Simulation summary

Within r²SCAN, PbBeF4 (space group I41/a) is found to have a density of 6.33 g/cm³, an energy above competing phases of 12 meV/atom and a cohesive energy of 4.74 eV/atom.

MgHfN$_{2}$ (space group #166) was studied in HSE06, where its calculated least direct gap equals 3.46 eV.

Ca$_{2}$Cu$_{15}$Ag$_{2}$ (space group #166) was studied in r²SCAN, where its calculated band gap equals 0.00 eV.

An atomically thin sheet of ZrS$_{2}$ (two layers, parallel, S over a deeper S) was studied in PBE+D3(BJ), where its lattice constant a equals 3.640 Å, its mean distance to the nearest neighbour equals 2.559 Å, its height between the outermost atoms equals 8.670 Å and its spacing of the two layers' centres equals 5.747 Å.

Experiment gives ZnSiN2 (Pna21) a refractive index of 2.179 (film, at 676.4 nm, in the basal plane, TE min guided mode, assumed to be n_x). ZnSiN$_{2}$ (space group #166) was studied in GGA-PBEsol, where its lowest optical phonon at the zone centre (negative if imaginary) equals 96.41 cm⁻¹, its mean electronic relative permittivity equals 6.742, its long-wavelength refractive index (mean over directions) equals 2.597 and its birefringence (extraordinary less ordinary index) equals 0.157.

Within r²SCAN, CdZn$_{4}$ (space group #164) is found to have a volume of 16.4 Å³/atom.

FeRhIr4 (space group C2/m) was studied in r²SCAN, where its density equals 18.57 g/cm³, its energy above competing phases equals 31 meV/atom, its cohesive energy equals 6.49 eV/atom and its states at Fermi level equals 0.87 per eV per atom.

Experimentally, Tl2SnS3 (C2/m) has a band gap of 1.44 eV (monoclinic). Within HSE06, Tl$_{2}$SnS$_{3}$ (space group #12) is found to have a calculated band gap of 1.40 eV.

MgBe2V2O8 (space group P-3c1) (temperature: 600) was studied in Boltzmann equation in PET-MAD, on a structure that the potential relaxed and DFT didn't, where its mean lattice thermal conductivity at 600 K by the Boltzmann equation in a learned potential equals 4.85 W/(m K), its lattice thermal conductivity in its best direction at 600 K by the Boltzmann equation in a learned potential equals 5.02 W/(m K), its lattice thermal conductivity in its worst direction at 600 K by the Boltzmann equation in a learned potential equals 4.52 W/(m K), its ratio of the best direction's lattice thermal conductivity to the worst's at 600 K by the Boltzmann equation in a learned potential equals 1.11, its mean lattice thermal conductivity with one isotope of each element at 600 K by the Boltzmann equation in a learned potential equals 4.92 W/(m K) and its mean width of the phonons, as a share of their frequency, at 600 K by the Boltzmann equation in a learned potential equals 2.8 %.

As measured, AgAlTe2 (I-42d) has a volume of 29.31 Å³/atom (diffraction). AgAlTe$_{2}$ (space group #122) was studied in GGA-PBE, where its volume equals 31.3 Å³/atom.

Within r²SCAN+D4, averaged at 300 K, AgCuTeBr$_{6}$ (space group #146) is found to have a mean hole mass of 3.10 mₑ.

Within r²SCAN+D3, Hg4BrCl (space group R3m) is found to have an energy of formation of -0.40 eV/atom.